Simulation summary

We ran r2SCAN on CuGaCl4 (Pna21) and found that its pressure coefficient of the band gap dE_g/dP is 37.9 meV/GPa, its calculated bandgap volume deformation potential α$_V$ is -0.33 eV, its calculated direct-gap volume deformation potential a$_V$ is -0.33 eV and its bulk modulus (K) is 8.8 GPa.

We ran r2SCAN on the zinc titanium nitride ZnTiN$_2$ (#33) and found that its pressure coefficient of the band gap dE_g/dP is 1.4 meV/GPa, its calculated bandgap volume deformation potential α$_V$ is -0.23 eV, its calculated direct-gap volume deformation potential a$_V$ is -0.92 eV and its bulk modulus (K) is 170 GPa.

When CuMg2AlSe4 (I-42m) is calculated with r2SCAN, the pressure coefficient of the band gap dE_g/dP is 86.2 meV/GPa, the calculated bandgap volume deformation potential α$_V$ is -5.04 eV, the calculated direct-gap volume deformation potential a$_V$ is -5.04 eV and the bulk modulus (K) is 58.4 GPa.

We ran r2SCAN on CaLaAlO4 (I4mm) and found that its pressure coefficient of the band gap dE_g/dP is -2.1 meV/GPa, its calculated bandgap volume deformation potential α$_V$ is 0.35 eV, its calculated direct-gap volume deformation potential a$_V$ is 0.34 eV and its bulk modulus (K) is 169 GPa.

We ran r2SCAN+U+rVV10 on the cesium iron bromide Cs$_3$FeBr$_5$ (#140) and found that its pressure coefficient of the band gap dE_g/dP is -56.0 meV/GPa, its calculated bandgap volume deformation potential α$_V$ is 0.78 eV, its calculated direct-gap volume deformation potential a$_V$ is 0.75 eV, its relative change in magnetic moment per unit volumetric strain, (dM/M)/(dV/V) is 0.00 and its bulk modulus (K) is 14.0 GPa.

We ran r2SCAN on Ba$_4$CaCu$_2$O$_6$(CO$_3$) (#38) and found that its pressure coefficient of the band gap dE_g/dP is 45.4 meV/GPa, its calculated bandgap volume deformation potential α$_V$ is -3.70 eV, its calculated direct-gap volume deformation potential a$_V$ is -3.20 eV and its bulk modulus (K) is 81.4 GPa.

We ran r2SCAN+rVV10 on C$_{10}$H$_{15}$N$_3$O$_8$ (#1) and found that its pressure coefficient of the band gap dE_g/dP is -29.5 meV/GPa, its calculated bandgap volume deformation potential α$_V$ is 0.51 eV, its calculated direct-gap volume deformation potential a$_V$ is 0.51 eV and its bulk modulus (K) is 17.3 GPa.

When C$_4$H$_6$N$_2$O$_4$ (#2) is calculated with r2SCAN+rVV10, the pressure coefficient of the band gap dE_g/dP is -54.8 meV/GPa, the calculated bandgap volume deformation potential α$_V$ is 0.99 eV, the calculated direct-gap volume deformation potential a$_V$ is 0.89 eV and the bulk modulus (K) is 18.1 GPa.

When C$_{12}$H$_9$ClFNO$_3$ (#2) is calculated with r2SCAN+rVV10, the pressure coefficient of the band gap dE_g/dP is -94.4 meV/GPa, the calculated bandgap volume deformation potential α$_V$ is 1.22 eV, the calculated direct-gap volume deformation potential a$_V$ is 0.45 eV and the bulk modulus (K) is 12.9 GPa.

When Al$_3$AsSe$_3$ (#8) is calculated with r2SCAN+rVV10, the pressure coefficient of the band gap dE_g/dP is -26.6 meV/GPa, the calculated bandgap volume deformation potential α$_V$ is 1.24 eV, the calculated direct-gap volume deformation potential a$_V$ is 1.22 eV and the bulk modulus (K) is 46.7 GPa.

When the calcium aluminum molybdenum oxide Ca$_2$AlMoO$_6$ (#14) is calculated with r2SCAN+U, the pressure coefficient of the band gap dE_g/dP is -6.9 meV/GPa, the calculated bandgap volume deformation potential α$_V$ is 1.30 eV, the calculated direct-gap volume deformation potential a$_V$ is 0.41 eV, the relative change in magnetic moment per unit volumetric strain, (dM/M)/(dV/V) is 0.29 and the bulk modulus (K) is 188 GPa.

We ran r2SCAN on the bismuth oxide Bi$_2$O$_3$ (#167) and found that its pressure coefficient of the band gap dE_g/dP is -44.6 meV/GPa, its calculated bandgap volume deformation potential α$_V$ is 2.79 eV, its calculated direct-gap volume deformation potential a$_V$ is 1.77 eV and its bulk modulus (K) is 62.7 GPa. As measured, Bi2O3 (alpha, monoclinic, P21/c) has a bulk modulus of 85.4 GPa (powder, 300 K, high-pressure synchrotron XRD).

When the Sc-Cu-Bi compound Sc$_3$Cu$_3$Bi$_4$ (#220) is calculated with r2SCAN, the pressure coefficient of the band gap dE_g/dP is 10.6 meV/GPa, the calculated bandgap volume deformation potential α$_V$ is -0.81 eV, the calculated direct-gap volume deformation potential a$_V$ is -1.44 eV and the bulk modulus (K) is 76.8 GPa.

We ran r2SCAN on monticellite (CaMgSiO$_4$) (#62) and found that its pressure coefficient of the band gap dE_g/dP is 51.5 meV/GPa, its calculated bandgap volume deformation potential α$_V$ is -5.65 eV, its calculated direct-gap volume deformation potential a$_V$ is -5.65 eV and its bulk modulus (K) is 110 GPa. Experiment gives it a bulk modulus of 113 GPa (monticellite, single crystal, pressure derivative assumed 4, static compression XRD).

We ran r2SCAN on the strontium titanium nitride Sr$_4$TiN$_4$ (#2) and found that its pressure coefficient of the band gap dE_g/dP is 31.4 meV/GPa, its calculated bandgap volume deformation potential α$_V$ is -2.46 eV, its calculated direct-gap volume deformation potential a$_V$ is -2.94 eV and its bulk modulus (K) is 78.2 GPa.

When MgTa2(P2O7)3 (P21/c) is calculated with r2SCAN, the pressure coefficient of the band gap dE_g/dP is 77.4 meV/GPa, the calculated bandgap volume deformation potential α$_V$ is -2.64 eV, the calculated direct-gap volume deformation potential a$_V$ is -1.73 eV and the bulk modulus (K) is 34.0 GPa.

We ran r2SCAN+U on double perovskite Sr$_2$CrNbO$_6$ and found that its pressure coefficient of the band gap dE_g/dP is -22.4 meV/GPa, its calculated bandgap volume deformation potential α$_V$ is 4.03 eV, its calculated direct-gap volume deformation potential a$_V$ is 3.44 eV, its relative change in magnetic moment per unit volumetric strain, (dM/M)/(dV/V) is 0.23 and its bulk modulus (K) is 180 GPa.

When CdZn$_4$Te$_4$Se (#44) is calculated with r2SCAN+rVV10, the pressure coefficient of the band gap dE_g/dP is 78.6 meV/GPa, the calculated bandgap volume deformation potential α$_V$ is -4.14 eV, the calculated direct-gap volume deformation potential a$_V$ is -4.14 eV and the bulk modulus (K) is 52.6 GPa.

When BaAu$_2$GeSe$_4$ (#23) is calculated with r2SCAN+rVV10, the pressure coefficient of the band gap dE_g/dP is -170 meV/GPa, the calculated bandgap volume deformation potential α$_V$ is 5.53 eV, the calculated direct-gap volume deformation potential a$_V$ is 5.53 eV and the bulk modulus (K) is 32.5 GPa.

When the yttrium bismuth oxide YBiO$_3$ (#161) is calculated with r2SCAN, the pressure coefficient of the band gap dE_g/dP is -22.1 meV/GPa, the calculated bandgap volume deformation potential α$_V$ is 1.01 eV, the calculated direct-gap volume deformation potential a$_V$ is 1.70 eV and the bulk modulus (K) is 45.9 GPa.

We ran r2SCAN on the barium tantalum oxide BaTa$_2$O$_6$ (#162) and found that its pressure coefficient of the band gap dE_g/dP is 4.6 meV/GPa, its calculated bandgap volume deformation potential α$_V$ is -0.39 eV, its calculated direct-gap volume deformation potential a$_V$ is -1.65 eV and its bulk modulus (K) is 83.5 GPa.

We ran r2SCAN+rVV10 on AgInGeTe$_4$ (#82) and found that its pressure coefficient of the band gap dE_g/dP is -88.1 meV/GPa, its calculated bandgap volume deformation potential α$_V$ is 2.87 eV, its calculated direct-gap volume deformation potential a$_V$ is -1.05 eV and its bulk modulus (K) is 32.6 GPa.

We ran r2SCAN on the indium aluminum fluoride InAl$_2$F$_9$ (#150) and found that its pressure coefficient of the band gap dE_g/dP is -11.7 meV/GPa, its calculated bandgap volume deformation potential α$_V$ is 0.17 eV, its calculated direct-gap volume deformation potential a$_V$ is 0.79 eV and its bulk modulus (K) is 14.5 GPa.

We ran r2SCAN+U on the strontium manganese hafnium oxide Sr$_3$Mn$_2$HfO$_9$ (#164) and found that its pressure coefficient of the band gap dE_g/dP is 35.7 meV/GPa, its calculated bandgap volume deformation potential α$_V$ is -6.44 eV, its calculated direct-gap volume deformation potential a$_V$ is -6.82 eV, its relative change in magnetic moment per unit volumetric strain, (dM/M)/(dV/V) is 0.48 and its bulk modulus (K) is 180 GPa.

We ran r2SCAN+rVV10 on Ba$_2$PI (#166) and found that its pressure coefficient of the band gap dE_g/dP is -86.5 meV/GPa, its calculated bandgap volume deformation potential α$_V$ is 2.55 eV, its calculated direct-gap volume deformation potential a$_V$ is 2.55 eV and its bulk modulus (K) is 29.5 GPa.

We ran r2SCAN on KBiF6 (Ia-3) and found that its pressure coefficient of the band gap dE_g/dP is -18.3 meV/GPa, its calculated bandgap volume deformation potential α$_V$ is 0.33 eV, its calculated direct-gap volume deformation potential a$_V$ is -0.07 eV and its bulk modulus (K) is 17.9 GPa.

When Ba(VO)2(PO4)2 (P21/c) is calculated with r2SCAN+U, the pressure coefficient of the band gap dE_g/dP is -3.9 meV/GPa, the calculated bandgap volume deformation potential α$_V$ is 0.30 eV, the calculated direct-gap volume deformation potential a$_V$ is 0.32 eV, the relative change in magnetic moment per unit volumetric strain, (dM/M)/(dV/V) is 0.23 and the bulk modulus (K) is 77.5 GPa.

When Sr$_2$TaO$_3$N (#71) is calculated with r2SCAN, the pressure coefficient of the band gap dE_g/dP is -11.7 meV/GPa, the calculated bandgap volume deformation potential α$_V$ is 1.72 eV, the calculated direct-gap volume deformation potential a$_V$ is 1.72 eV and the bulk modulus (K) is 147 GPa.

When K$_7$Nb(SO$_4$)$_6$ (#148) is calculated with r2SCAN, the pressure coefficient of the band gap dE_g/dP is -17.0 meV/GPa, the calculated bandgap volume deformation potential α$_V$ is 0.45 eV, the calculated direct-gap volume deformation potential a$_V$ is 0.46 eV and the bulk modulus (K) is 26.7 GPa.

When CaRh2O6 (P-31m) is calculated with r2SCAN, the pressure coefficient of the band gap dE_g/dP is -13.6 meV/GPa, the calculated bandgap volume deformation potential α$_V$ is 1.32 eV, the calculated direct-gap volume deformation potential a$_V$ is 1.29 eV, the relative change in magnetic moment per unit volumetric strain, (dM/M)/(dV/V) is 0.40 and the bulk modulus (K) is 96.9 GPa.

We ran r2SCAN+rVV10 on C$_{17}$H$_{15}$NO$_4$ (#1) and found that its pressure coefficient of the band gap dE_g/dP is -101 meV/GPa, its calculated bandgap volume deformation potential α$_V$ is 1.26 eV, its calculated direct-gap volume deformation potential a$_V$ is 1.05 eV and its bulk modulus (K) is 12.5 GPa.

When MnHPO$_3$ (#14) is calculated with r2SCAN+U, the pressure coefficient of the band gap dE_g/dP is -16.5 meV/GPa, the calculated bandgap volume deformation potential α$_V$ is 0.98 eV, the calculated direct-gap volume deformation potential a$_V$ is 1.28 eV, the relative change in magnetic moment per unit volumetric strain, (dM/M)/(dV/V) is 0.04 and the bulk modulus (K) is 59.8 GPa.